Compound	Symmetry	measured	Method	Result
Ca(VO)2(PO4)2	Fdd2, orthorhombic	ordered moment = 0.9 μB (powder, for V, 1.8 K, saturation magnetization per V)	r²SCAN+U	vanadium site moment 0.75 Bohr magnetons
Li2PuBr6	P-31m, trigonal	-	r²SCAN+rVV10	plutonium site moment 4.02 Bohr magnetons; bromine site moment -0.04 Bohr magnetons
Ba2LaZrO6	C2/m, monoclinic	-	DFT-r2SCAN	lanthanum site moment 0.03 Bohr magnetons
VOI2Br	C2/m, monoclinic	-	r²SCAN+rVV10	vanadium site moment 0.52 Bohr magnetons; oxygen site moment -0.07 Bohr magnetons; bromine site moment -0.05 Bohr magnetons
KEuFeH6	F-43m	-	DFT-r2SCAN	europium site moment 6.69 Bohr magnetons; iron site moment -0.74 Bohr magnetons
Y2Co15Al2	R-3m, rhombohedral	-	DFT-r2SCAN	yttrium site moment -0.23 Bohr magnetons; aluminum site moment -0.07 Bohr magnetons
Ag2FeF6	C2/m, monoclinic	-	r²SCAN+U	silver site moment -0.28 Bohr magnetons; iron site moment 4.00 Bohr magnetons
Fe2Pt8Ag	C2/m	-	DFT-r2SCAN	iron site moment 3.48 Bohr magnetons
FeCoPd6	P4/mmm, tetragonal	-	DFT-r2SCAN	iron site moment 3.57 Bohr magnetons; cobalt site moment 2.37 Bohr magnetons
Cu3GeCl2F6	C2/m, monoclinic	-	DFT-r2SCAN	chlorine site moment 0.04 Bohr magnetons
Cu2NpI6	C2/m, monoclinic	-	r²SCAN+rVV10	copper site moment -0.19 Bohr magnetons; neptunium site moment 3.67 Bohr magnetons
ZrMnAl2	Cmcm	-	DFT-r2SCAN	zirconium site moment -0.25 Bohr magnetons; manganese site moment 3.26 Bohr magnetons
EuC2O2N2	R3c	-	DFT-r2SCAN	europium site moment 6.71 Bohr magnetons
Sr2NiTaO6	Fm-3m, cubic	-	r²SCAN+U	nickel site moment 1.25 Bohr magnetons; oxygen site moment -0.05 Bohr magnetons
RbKPuBr6	P-31c, trigonal	-	r²SCAN+rVV10	plutonium site moment 4.00 Bohr magnetons; bromine site moment -0.03 Bohr magnetons
Nb2CrMn	P4/mmm, tetragonal	-	DFT-r2SCAN	niobium site moment -0.28 Bohr magnetons; chromium site moment 1.00 Bohr magnetons; manganese site moment 0.47 Bohr magnetons
AgCuAsS4	I-4, tetragonal	-	DFT-r2SCAN	silver site moment 0.09 Bohr magnetons; copper site moment 0.25 Bohr magnetons; sulfur site moment 0.08 Bohr magnetons
C18H16CoN6O2S2	P-1, triclinic	-	r²SCAN+rVV10	cobalt site moment 2.54 Bohr magnetons
MnNp3N6	Cmc21, orthorhombic	-	DFT-r2SCAN	manganese site moment 1.68 Bohr magnetons
MnCoAlSi	Pmmm, orthorhombic	-	DFT-r2SCAN	manganese site moment 1.37 Bohr magnetons; cobalt site moment -0.69 Bohr magnetons; silicon site moment -0.04 Bohr magnetons
Hf2CrNi	P4/mmm, tetragonal	-	DFT-r2SCAN	hafnium site moment -0.19 Bohr magnetons; chromium site moment 2.05 Bohr magnetons
CuNiFe2Cr8S16	R3m, rhombohedral	-	DFT-r2SCAN	copper site moment -0.11 Bohr magnetons; nickel site moment -1.10 Bohr magnetons
Rb6AgCl8	R-3, rhombohedral	-	r²SCAN+rVV10	silver site moment 0.37 Bohr magnetons
Mg2Ni6N	Fm-3m	-	DFT-r2SCAN	nickel site moment 0.14 Bohr magnetons; nitrogen site moment 0.05 Bohr magnetons
Fe3PdPt6	P21/m	-	DFT-r2SCAN	palladium site moment 0.15 Bohr magnetons
Cs2VI2Cl4	Immm, orthorhombic	-	r²SCAN+U+rVV10	vanadium site moment 1.03 Bohr magnetons; iodine site moment -0.03 Bohr magnetons
Am2ON	R-3m, rhombohedral	-	DFT-r2SCAN	americium site moment 5.85 Bohr magnetons; oxygen site moment -0.11 Bohr magnetons; nitrogen site moment -0.31 Bohr magnetons
Hf2Mn3Ge	R-3m, rhombohedral	-	DFT-r2SCAN	hafnium site moment -0.32 Bohr magnetons
K3CeU3S8	R-3m, rhombohedral	-	r²SCAN+rVV10	cerium site moment 0.99 Bohr magnetons
K2InNpBr6	P21/c	-	r²SCAN+U	neptunium site moment 3.78 Bohr magnetons
Cs2LiPdF6	C2/m, monoclinic	-	DFT-r2SCAN	palladium site moment 0.59 Bohr magnetons
YMn2Al9	P6/mmm, hexagonal	-	DFT-r2SCAN	yttrium site moment 0.17 Bohr magnetons